Computed values

Formula & Space group & Functional & Result & measured \\
\hline
RhRuZr$_{2}$ & Fm$\bar{3}$m & r²SCAN & lowest zone-centre optic mode frequency (negative when imaginary) 139.0 1/cm; mean coefficient of linear thermal expansion at T = 300 K 8.428 10⁻⁶/K; heat-capacity-weighted average of the mode Grüneisen parameters at 300 K 2.007; C$_{p}$ at 300 K 99.12 J/(mol K); entropy at 298.15 K 146.12 J/(mol K) & - \\
Au$_{2}$CaIn & Fm$\bar{3}$m & r²SCAN & lowest zone-centre optic mode frequency (negative when imaginary) 54.42 1/cm; mean coefficient of linear thermal expansion at T = 300 K 29.00 10⁻⁶/K; heat-capacity-weighted average of the mode Grüneisen parameters at 300 K 3.257; C$_{p}$ at 300 K 106.84 J/(mol K); entropy at 298.15 K 210.28 J/(mol K) & - \\
Al$_{3}$In$_{2}$Sb$_{5}$ & I$\bar{4}$m2 & GGA-PBEsol & lowest zone-centre optic mode frequency (negative when imaginary) 39.16 1/cm; mean coefficient of linear thermal expansion at T = 300 K 3.487 10⁻⁶/K; heat-capacity-weighted average of the mode Grüneisen parameters at 300 K 0.415; C$_{p}$ at 300 K 234.0 J/(mol K); entropy at 298.15 K 385.0 J/(mol K) & - \\
Cd$_{2}$SeTe & P3m1 & r²SCAN & lowest zone-centre optic mode frequency (negative when imaginary) 30.57 1/cm; mean coefficient of linear thermal expansion at T = 300 K 4.992 10⁻⁶/K; basal-plane linear expansion coefficient α$_{⊥}$ at 300 K 6.132 10⁻⁶/K; c-axis coefficient of thermal expansion (CTE) at 300 K 2.712 10⁻⁶/K; heat-capacity-weighted average of the mode Grüneisen parameters at 300 K 0.538; C$_{p}$ at 300 K 97.24 J/(mol K) & - \\
AuGaSe$_{2}$ & P4$_{2}$/m & r²SCAN & lowest zone-centre optic mode frequency (negative when imaginary) 43.12 1/cm; mean coefficient of linear thermal expansion at T = 300 K 0.878 10⁻⁶/K; basal-plane linear expansion coefficient α$_{⊥}$ at 300 K -0.797 10⁻⁶/K; c-axis coefficient of thermal expansion (CTE) at 300 K 4.228 10⁻⁶/K; heat-capacity-weighted average of the mode Grüneisen parameters at 300 K 0.016; C$_{p}$ at 300 K 94.92 J/(mol K) & - \\
MoP & P63/mmc & GGA-PBEsol & lowest zone-centre optic mode frequency (negative when imaginary) 176.8 1/cm; mean coefficient of linear thermal expansion at T = 300 K 6.390 10⁻⁶/K; basal-plane linear expansion coefficient α$_{⊥}$ at 300 K 6.448 10⁻⁶/K; c-axis coefficient of thermal expansion (CTE) at 300 K 6.274 10⁻⁶/K; heat-capacity-weighted average of the mode Grüneisen parameters at 300 K 1.745; C$_{p}$ at 300 K 43.86 J/(mol K) & - \\
Al5P4As & Imm2 & PET-OMAD-S (machine-learned potential) & lowest zone-centre optic mode frequency (negative when imaginary) 83.94 1/cm; mean coefficient of linear thermal expansion at T = 300 K 2.525 10⁻⁶/K; heat-capacity-weighted average of the mode Grüneisen parameters at 300 K 0.361; C$_{p}$ at 300 K 210.3 J/(mol K); entropy at 298.15 K 232.4 J/(mol K) & - \\
AlN$_{3}$Sc$_{2}$ & P$\bar{3}$m1 & GGA-PBEsol & lowest zone-centre optic mode frequency (negative when imaginary) 185.8 1/cm; mean coefficient of linear thermal expansion at T = 300 K 7.841 10⁻⁶/K; basal-plane linear expansion coefficient α$_{⊥}$ at 300 K 7.664 10⁻⁶/K; c-axis coefficient of thermal expansion (CTE) at 300 K 8.194 10⁻⁶/K; heat-capacity-weighted average of the mode Grüneisen parameters at 300 K 1.789; C$_{p}$ at 300 K 110.88 J/(mol K) & - \\
hcp ruthenium (Ru) & - & LDA & lowest zone-centre optic mode frequency (negative when imaginary) 198.8 1/cm; mean coefficient of linear thermal expansion at T = 300 K 5.529 10⁻⁶/K; basal-plane linear expansion coefficient α$_{⊥}$ at 300 K 4.989 10⁻⁶/K; c-axis coefficient of thermal expansion (CTE) at 300 K 6.610 10⁻⁶/K; heat-capacity-weighted average of the mode Grüneisen parameters at 300 K 2.072; C$_{p}$ at 300 K 23.71 J/(mol K) & linear thermal expansion coefficient 6.4 10⁻⁶/K (298 K), linear thermal expansion coefficient 6.7 10⁻⁶/K (hcp, in the basal plane, 300 K), linear thermal expansion coefficient 8.63 10⁻⁶/K (hexagonal, along c, 298 K), heat capacity 23.3 J/(mol K) (cph, 273 K) \\
Ca3PCl3 & Pm-3m & GGA-PBEsol & lowest zone-centre optic mode frequency (negative when imaginary) 70.24 1/cm; mean coefficient of linear thermal expansion at T = 300 K 13.49 10⁻⁶/K; heat-capacity-weighted average of the mode Grüneisen parameters at 300 K 1.158; C$_{p}$ at 300 K 166.39 J/(mol K); entropy at 298.15 K 236.74 J/(mol K) & - \\
InNi$_{2}$Ti & Fm$\bar{3}$m & r²SCAN & lowest zone-centre optic mode frequency (negative when imaginary) 123.0 1/cm; mean coefficient of linear thermal expansion at T = 300 K 12.44 10⁻⁶/K; heat-capacity-weighted average of the mode Grüneisen parameters at 300 K 2.138; C$_{p}$ at 300 K 98.76 J/(mol K); entropy at 298.15 K 138.04 J/(mol K) & - \\
CaLaPdCu & F-43m & GGA-PBEsol & lowest zone-centre optic mode frequency (negative when imaginary) 58.75 1/cm; mean coefficient of linear thermal expansion at T = 300 K 14.77 10⁻⁶/K; heat-capacity-weighted average of the mode Grüneisen parameters at 300 K 1.524; C$_{p}$ at 300 K 101.20 J/(mol K); entropy at 298.15 K 186.16 J/(mol K) & - \\
beta-tungsten (W) & - & PET-OMAD-S (machine-learned potential) & lowest zone-centre optic mode frequency (negative when imaginary) 111.3 1/cm; mean coefficient of linear thermal expansion at T = 300 K 4.665 10⁻⁶/K; heat-capacity-weighted average of the mode Grüneisen parameters at 300 K 1.725; C$_{p}$ at 300 K 23.96 J/(mol K); entropy at 298.15 K 34.34 J/(mol K) & W (Im-3m): Grüneisen parameter 1.7 (298 K, thermal expansion), heat capacity 24.6 J/(mol K) (at STP), standard entropy 7.806 cal/(mol K) (298.15 K, low-temperature calorimetry); W (α, bcc, Im-3m): linear thermal expansion coefficient 4.5 10⁻⁶/K \\
In4PAsN2 & P-42m & r²SCAN & lowest zone-centre optic mode frequency (negative when imaginary) 73.30 1/cm; mean coefficient of linear thermal expansion at T = 300 K 4.881 10⁻⁶/K; heat-capacity-weighted average of the mode Grüneisen parameters at 300 K 0.748; C$_{p}$ at 300 K 175.52 J/(mol K); entropy at 298.15 K 238.56 J/(mol K) & - \\
O$_{8}$Si$_{3}$Sn & P2/m & r²SCAN & lowest zone-centre optic mode frequency (negative when imaginary) 181.2 1/cm; mean coefficient of linear thermal expansion at T = 300 K 3.967 10⁻⁶/K; heat-capacity-weighted average of the mode Grüneisen parameters at 300 K 1.159; C$_{p}$ at 300 K 183.8 J/(mol K); entropy at 298.15 K 130.6 J/(mol K) & - \\
AgCd$_{2}$GaTe$_{4}$ & I$\bar{4}$2m & r²SCAN & lowest zone-centre optic mode frequency (negative when imaginary) 32.49 1/cm; mean coefficient of linear thermal expansion at T = 300 K 7.066 10⁻⁶/K; heat-capacity-weighted average of the mode Grüneisen parameters at 300 K 0.744; C$_{p}$ at 300 K 195.12 J/(mol K); entropy at 298.15 K 370.72 J/(mol K) & - \\
GaY & Cmcm & PET-OMAD-S (machine-learned potential) & lowest zone-centre optic mode frequency (negative when imaginary) 96.41 1/cm; mean coefficient of linear thermal expansion at T = 300 K 13.81 10⁻⁶/K; heat-capacity-weighted average of the mode Grüneisen parameters at 300 K 1.540; C$_{p}$ at 300 K 49.12 J/(mol K); entropy at 298.15 K 77.04 J/(mol K) & - \\
Al$_{3}$As$_{5}$GaIn & Imm2 & PET-OMAD-S (machine-learned potential) & lowest zone-centre optic mode frequency (negative when imaginary) 48.21 1/cm; mean coefficient of linear thermal expansion at T = 300 K 3.321 10⁻⁶/K; heat-capacity-weighted average of the mode Grüneisen parameters at 300 K 0.401; C$_{p}$ at 300 K 227.7 J/(mol K); entropy at 298.15 K 325.8 J/(mol K) & - \\
Au2In & I4/mmm & r²SCAN & lowest zone-centre optic mode frequency (negative when imaginary) 72.99 1/cm; mean coefficient of linear thermal expansion at T = 300 K 24.68 10⁻⁶/K; basal-plane linear expansion coefficient α$_{⊥}$ at 300 K 29.80 10⁻⁶/K; c-axis coefficient of thermal expansion (CTE) at 300 K 14.42 10⁻⁶/K; heat-capacity-weighted average of the mode Grüneisen parameters at 300 K 3.160; C$_{p}$ at 300 K 79.62 J/(mol K) & - \\
LuO2 & C2/m & r²SCAN & lowest zone-centre optic mode frequency (negative when imaginary) 101.4 1/cm; mean coefficient of linear thermal expansion at T = 300 K 6.737 10⁻⁶/K; heat-capacity-weighted average of the mode Grüneisen parameters at 300 K 1.320; C$_{p}$ at 300 K 59.01 J/(mol K); entropy at 298.15 K 61.86 J/(mol K) & - \\
InP & P42/mnm & r²SCAN & lowest zone-centre optic mode frequency (negative when imaginary) 17.96 1/cm; mean coefficient of linear thermal expansion at T = 300 K 4.236 10⁻⁶/K; heat-capacity-weighted average of the mode Grüneisen parameters at 300 K 0.571; C$_{p}$ at 300 K 45.38 J/(mol K); entropy at 298.15 K 64.56 J/(mol K) & InP (F-43m): linear thermal expansion coefficient 4.5 10⁻⁶/K (300 K), Grüneisen parameter 0.6 (high-temperature value, thermal expansion), standard entropy 59.8 J/(mol K) (298 K); InP (cubic, F-43m): heat capacity 45.44 J/(mol K) \\
beta-beryllium oxide (BeO) & - & LDA & lowest zone-centre optic mode frequency (negative when imaginary) 179.4 1/cm; mean coefficient of linear thermal expansion at T = 300 K 3.936 10⁻⁶/K; basal-plane linear expansion coefficient α$_{⊥}$ at 300 K 4.411 10⁻⁶/K; c-axis coefficient of thermal expansion (CTE) at 300 K 2.985 10⁻⁶/K; heat-capacity-weighted average of the mode Grüneisen parameters at 300 K 0.847; C$_{p}$ at 300 K 25.40 J/(mol K) & BeO (P63mc): linear thermal expansion coefficient 7.5 10⁻⁶/K (100% pure), linear thermal expansion coefficient 7.8 10⁻⁶/K (in the basal plane, 301 to 747 K), linear thermal expansion coefficient 6.3 10⁻⁶/K (along c, 301 to 525 K), heat capacity 25.6 J/(mol K) (298.15 K, evaluated compilation); BeO (bromellite, P63mc): Grüneisen parameter 1.27 (298 K) \\
half-Heusler GeIrNb & - & GGA-PBEsol & lowest zone-centre optic mode frequency (negative when imaginary) 200.1 1/cm; mean coefficient of linear thermal expansion at T = 300 K 5.515 10⁻⁶/K; heat-capacity-weighted average of the mode Grüneisen parameters at 300 K 1.569; C$_{p}$ at 300 K 70.29 J/(mol K); entropy at 298.15 K 91.05 J/(mol K) & - \\
MgHfIr2 & Fm-3m & GGA-PBEsol & lowest zone-centre optic mode frequency (negative when imaginary) 156.4 1/cm; mean coefficient of linear thermal expansion at T = 300 K 7.230 10⁻⁶/K; heat-capacity-weighted average of the mode Grüneisen parameters at 300 K 1.816; C$_{p}$ at 300 K 94.44 J/(mol K); entropy at 298.15 K 130.64 J/(mol K) & - \\